Simulation summary

[r²SCAN] W14VNb [Cmmm]: states at Fermi level with spin-orbit coupling = 0.34 per eV per atom, cohesive energy with spin-orbit coupling = 7.37 eV/atom
[GW (G0W0@PBEsol)] AlPt2Hf [Fm-3m]: calculated band gap = 0.00 eV
[r²SCAN] Ba2AlSbO6 [Fm-3m]: static permittivity = 16.5
[OFR2] SbAs [R3m]: volume = 25.3 Å³ per atom [observed: SbAs (R-3m): volume = 25.35 Å³/atom (diffraction)]
[HSE] Ba3SrBe2O6 [P-3m1]: calculated least direct gap = 3.68 eV, calculated band gap with spin-orbit coupling = 3.69 eV
[MACE-MPA-0 (machine-learned potential)] TaRu3 [P63/mmc]: lowest optical phonon at the zone centre (negative if imaginary) = 50.55 cm⁻¹
[HSE] Zr2LaGe [Cmcm]: calculated band gap = 0.00 eV
[a Pourbaix diagram (r²SCAN, with tabulated energies of ions and oxides)] AlBeGdO4 [Pnma], pH: 7: driving force to decompose in water at pH 7 and 1.23 V = 0.14 eV per atom, share of its atoms other than O and H that dissolve or leave as gas at pH 7 and 1.23 V = 33 %, volume of the solids with oxygen that it turns into at pH 7 and 1.23 V, over its own = 0.5
[GGA-PBEsol] InKS [P21/m], +3% (001) biaxial strain, out-of-plane dimension fixed: energy relative to the unstrained cell = 5.248 meV/atom, mean in-plane stress, positive in tension = 0.903 GPa
[r²SCAN+U] Mn7SiO12 [I41/acd]: net moment = 1.45 μB per atom
[r²SCAN] SrBaSi [Pnma]: hole mass (along b) = 1.8 m_e, hole mass (along c) = 1.9 m_e, hole mass (along a) = 2.1 m_e
[r²SCAN+SOC] GaLiBr4 [P21/c], valence-band holes: highest power factor over relaxation time (300 K) = 5.9 ×10¹⁰ W/(m K² s), highest power factor over relaxation time (600 K) = 10 ×10¹⁰ W/(m K² s), highest power factor over relaxation time (900 K) = 11 ×10¹⁰ W/(m K² s)
[r²SCAN] Pd4Au3Sb2 [C2/m]: permittivity at 633 nm (ε1) = -6.2, permittivity at 633 nm (ε2) = 17
[r²SCAN] NiAsF [P21]: mean Bader charge (Ni) = 0.87 e, mean Bader charge (As) = -0.12 e, mean Bader charge (F) = -0.75 e
[MACE-MPA-0 (machine-learned potential)] PdS [P63/mmc], under biaxial strain of +1% in the (0001) plane (remark: without LO-TO splitting): top optical phonon = 199 cm⁻¹ [observed: unstrained PdS (tetragonal PdS, P42/m): highest zone-centre phonon = 400.1 cm⁻¹ (ceramic, 10 K, Raman scattering)]
[GGA-PBEsol] Pb3Sn3Si2 [P3m1]: lowest optical phonon at the zone centre (negative if imaginary) = 17.81 cm⁻¹